{"formula": "orthorhombic InBPAs", "sg": "Pmm2", "xc": "LDA", "remark": "without LO-TO splitting", "highest zone-center phonon [cm⁻¹]": 608}
{"formula": "trigonal Ta-Ti-Co compound Ta2TiCo9", "sg": "P-3m1", "case": "(0001) plane strained biaxially by +1.5%", "xc": "EAM (force field)", "remark": "without LO-TO splitting", "highest zone-center phonon [cm⁻¹]": 325}
{"formula": "cubic V-Ru-Cu-Zn compound VRuCuZn", "sg": "F-43m", "xc": "HSE", "remark": "doubtful; without LO-TO splitting", "highest zone-center phonon [cm⁻¹]": 227}
{"formula": "PbO2", "sg": "I4/m", "case": "-1.5% uniaxial strain along [110]", "experiment": "unstrained PbO2 (P42/mnm): highest zone-centre phonon 653 cm⁻¹ (Raman)", "xc": "CHGNet 0.3.0 (machine-learned potential)", "remark": "without LO-TO splitting", "highest zone-center phonon [cm⁻¹]": 555}
{"formula": "cubic V-W compound V3W", "sg": "Fm-3m", "xc": "PET-OMat-S (machine-learned potential)", "remark": "without LO-TO splitting", "highest zone-center phonon [cm⁻¹]": 277}
{"formula": "monoclinic As4Se5", "sg": "P21/m", "case": "at 6 GPa", "xc": "r²SCAN+D3(BJ)", "remark": "without LO-TO splitting", "highest zone-center phonon [cm⁻¹]": 269}
{"formula": "La6Al2O", "sg": "Fm-3m", "case": "+1.5% uniaxial strain along [110]", "xc": "MACE-MPA-0 (machine-learned potential)", "remark": "without LO-TO splitting", "highest zone-center phonon [cm⁻¹]": 243}
{"formula": "rhombohedral K2HfI6 (potassium hafnium iodide)", "sg": "R-3", "xc": "rVV10", "remark": "without LO-TO splitting", "highest zone-center phonon [cm⁻¹]": 145}
{"formula": "rhombohedral Sn4SSe3", "sg": "R-3m", "case": "using the Pb4SSe3 cell parameters", "xc": "r²SCAN", "remark": "without LO-TO splitting", "highest zone-center phonon [cm⁻¹]": 182}
{"formula": "CuRuNb2", "sg": "P4/mmm", "xc": "PET-OMat-S (machine-learned potential)", "remark": "without LO-TO splitting", "highest zone-center phonon [cm⁻¹]": 211}
{"formula": "rhombohedral La-Pd-In compound LaPd2In", "sg": "R-3m", "xc": "PET-OMAD-S (machine-learned potential)", "remark": "without LO-TO splitting", "highest zone-center phonon [cm⁻¹]": 169}
{"formula": "tetragonal Nb-Cu compound Nb8Cu", "sg": "I4/mmm", "xc": "GFN1-xTB (tight binding)", "remark": "without LO-TO splitting", "highest zone-center phonon [cm⁻¹]": 181}